Simulation summary

| crystal | space group | case | method | remark | result | experiment |
|---|---|---|---|---|---|---|
| CdZnGeSe4 | I-4 | -1.2% uniaxial strain along [100] | r2SCAN meta-GGA | - | unit-cell edge length c 11.78 Å; calculated density 5.239 g cm⁻³; average distance from each atom to its closest neighbor 2.434 Å; shortest Se nearest-neighbour distance 2.381 Å; longest Se–X distance (X = first-shell neighbor) 2.642 Å; average lateral strain 0.506 % | - |
| hcp gold | - | -1% uniaxial strain along [11-20] | r2SCAN meta-GGA | doubtful: the k-mesh, or the interpolation on it, may be too coarse | unit-cell edge length c 4.885 Å; average lateral strain 0.354 % | unstrained Au (P63/mmc): a = 2.9, c = 4.88 Å (diffraction) |
| Ga2Te5 | I4/m | +1.5% uniaxial strain along [100] | HSE06 hybrid DFT | - | unit-cell edge length c 6.908 Å; calculated density 5.563 g cm⁻³; average distance from each atom to its closest neighbor 2.700 Å; shortest Ga nearest-neighbour distance 2.647 Å; longest Ga–X distance (X = first-shell neighbor) 2.650 Å; average lateral strain 0.070 % | unstrained Ga2Te5 (I4/m): a = 7.913, c = 6.848 Å (X-ray diffraction); unstrained Ga2Te5 (tetragonal, I4/m): density = 5.85 g/cm³ (single crystal, directly measured density) |
| KBaGeO₃F | P6̄m2 | - | r2SCAN meta-GGA | doubtful | unit-cell edge length c 4.866 Å; ⟨d⟩ from the Ba site to its 2 NNs 2.433 Å | - |